[r2SCAN+U+rVV10] CrOF₂ in Cc: volume = 10.6 Å³/atom
[at 1550 nm, r2SCAN carried to HSE06's gap by Miller's rule] NaAsS₂ in P2₁, wavelength: 1550: largest phase-matched effective d at 1550 nm = 5.77 pm/V, phase-matched d²/n³ at 1550 nm = 2.57 pm²/V², powder's d at 1550 nm = 24.70 pm/V, d for like polarisations at 1550 nm in the best direction = 55.06 pm/V
[SevenNet-0+D3(BJ) (machine-learned potential)] WMoSe₄ (tungsten molybdenum selenide) in Pm, 2D form, 4 layers thick: cleavage energy = 0.57 J/m2
[HSE06] Pb2MgF6 in Imm2: net magnetic moment = 0.00 μB/atom
[r2SCAN+U] MnF₄ (manganese fluoride) in Pna2₁: volume = 20.7 Å³/atom
[LDA] ZnGeN₂ in R3̄m: hole mass (harmonic mean over directions) = 0.618 m_e, shear modulus (Hill average) = 110.9 GPa, Young's modulus (Hill average) = 286.8 GPa, elastic constant C11 = 472.0 GPa, elastic constant C12 = 135.4 GPa
[GW (G0W0@PBE)] Sc₂GaN₃ (scandium gallium nitride) in P3̄m1: calculated band gap = 1.74 eV
[r2SCAN+U] Mn₂TiO₄ (manganese titanium oxide) in Fddd: largest altermagnetic splitting = 0.70 eV, mean altermagnetic splitting = 0.135 eV, lead of the best altermagnetic order over the best other = 10.7 meV per magnetic atom
[PBE] NiSiF₆ in R3̄: density = 3.60 g/cm³, energy above competing phases = 40 meV/atom, cohesive energy = 4.60 eV/atom
[PBE0] LiLuO₂ (lithium lutetium oxide) in R3̄m: calculated least direct gap = 7.04 eV, density = 7.66 g/cm³, energy above competing phases = 89 meV/atom
[r2SCAN] distorted inverse spinel LiCuVO₄: volume = 10.1 Å³/atom; vs experiment: volume 10.26 Å³/atom (diffraction)
[r2SCAN] intermetallic LiTaPt₂ in C2/m: shear modulus = 59 GPa, Young's modulus = 149 GPa